1. InCrSe3 (P21/m): r2SCAN+rVV10 me* 0.73 m0
2. ordered BaSr1.5Ca0.5MgSi2O8 (P3m1): r²SCAN me* 0.44 m0
3. cadmium diarsenide (I4122), -0.8% biaxial strain in the (100) plane: PBEsol (remark: doubtful: the gap is so narrow that the bands may be inverted) me* 0.09 m0; vs experimental value: unstrained CdAs2 (I4122): electron mass = 0.2 m_e
4. elpasolite-type (NH4)2NaGaF6: r²SCAN me* 0.55 m0
5. 2H-copper aluminum oxide (P63/mmc), +2.4% uniaxial strain along [11-20]: r2SCAN+D3(BJ) me* 0.71 m0
6. Ge4Se3Te (Pm): r2SCAN+rVV10 me* 0.28 m0
7. Mg3Zn3S4Se2 (P3m1), +1% uniaxial strain along [1-100]: HSE06 me* 0.21 m0
8. RbYSeS (P63mc): r2SCAN+rVV10 me* 0.58 m0
9. lanthanum aluminate (C2/c): r²SCAN me* 3.80 m0
10. C10H8Cl2CuI2N2 (P-1), +0.5% uniaxial strain along [100]: HSEsol (remark: doubtful) me* 2.77 m0
11. Cd3Zn5S4Se4 (P3m1): HSE06 me* 0.16 m0
12. CoSbTe (P213): r²SCAN me* 1.60 m0
13. Na3NpV2S6 (C2/m): r²SCAN me* 41.00 m0
14. BaPt4As6 (C2/c): r²SCAN me* 0.29 m0
15. ordered In0.5Al0.5Se (Cc): PBEsol+D3(BJ) (remark: doubtful) me* 0.28 m0
16. silicon (C2/m), +2.4% biaxial strain in the (010) plane: PBEsol me* 0.27 m0; vs experimental value: unstrained Si (Fd-3m): electron mass = 0.26 mₑ (a conductivity mass)
17. ordered Cd0.8Zn0.2S0.2Te0.8 (R3m): LDA (remark: doubtful: the gap is so narrow that the bands may be inverted) me* 0.05 m0
18. Sr3AsCl3 (Pm-3m): r2SCAN+rVV10 me* 0.51 m0
19. ordered RbCuTe0.5Se0.5 (Amm2): r²SCAN me* 0.35 m0
20. HfZr2S2Se4 (P3m1): GLLB-SC me* 0.57 m0
21. lithium barium orthosilicate (I-42m): r²SCAN me* 0.52 m0
22. Rb2WS4 (Pnma): r2SCAN+rVV10 me* 1.20 m0
23. ordered MgSe0.5S0.5 (P-4m2): r²SCAN me* 0.28 m0
24. C8H9NS (P21/c): r2SCAN+rVV10 me* 9.00 m0
25. CuCrTiS4 (Cm): r²SCAN me* 0.79 m0
26. C10H10O4Te2 (P-1): r2SCAN+D3(BJ) me* 1.25 m0
27. SiSbTe3 (R-3): r2SCAN+D3(BJ) me* 0.14 m0
28. LiAlSn2O6 (R3): PBEsol me* 0.32 m0
29. K2FePt2O6 (C2/m): r2SCAN+U me* 1.90 m0
30. LiLuS2 (I41/amd): SCAN+rVV10 me* 0.35 m0
31. Ag2SeBr8 (P-1): r2SCAN+rVV10 me* 0.78 m0
32. AgPbTeF (P4/nmm): LDA (remark: doubtful) me* 0.27 m0